First-principles data

cubic SrVO₃ (space group Pm3̄m) by PBEsol+DMFT at 600 K, paramagnetic -> DMFT mass enhancement 1.65, coefficient of the T-linear electronic heat capacity per formula unit in DMFT 7.8 mJ/(mol K²), equal-time local moment from DMFT 1.576 μ_B, long-time local moment from DMFT 0.39 μ_B, DMFT-calculated electronic gap of the paramagnet 0.0 eV; vs measured: Sommerfeld coefficient 8.2 mJ/(mol K²) (from about 0.5 to 20 K, by heat-pulse calorimetry, on a polycrystal)
LiTi₂O₄ spinel by r2SCAN+DMFT at 600 K, paramagnetic -> DMFT mass enhancement 1.45, coefficient of the T-linear electronic heat capacity per formula unit in DMFT 12.4 mJ/(mol K²), largest DMFT instantaneous local moment m_inst along the spin quantisation axis 1.23 μ_B, largest long-lived local moment along one axis in paramagnetic DMFT 0.19 μ_B, DMFT-calculated electronic gap of the paramagnet 0.0 eV; vs measured: Sommerfeld coefficient 19.18 mJ/(mol K²) (from 8 to 20 K, from the heat capacity, on a polycrystal)